| composition | volume of the conventional unit cell [Å³], measured |
|---|---|
| Sr2Sb (I4/mmm, Z = 4, X-ray diffraction) | 435 |
| Mn (I-43m, 58 atoms per cell, 298 K, diffraction) | 708 |
| MnGe2Pd3 (Pnma, Z = 4) | 359 |
| MgFe2O4 (spinel, Fd-3m, Z = 8, fraction of Mg on A sites 0.12) | 592 |
| VP (P63/mmc, Z = 2, diffraction) | 54 |
| RbSm2CuSe4 (Cmcm, Z = 4, 153 K, diffraction) | 864 |
| NaI (rock-salt (B1), Fm-3m, Z = 4, 298 K) | 270 |
| NbCoB (P-62m, 9 atoms per cell, powder, X-ray diffraction) | 100 |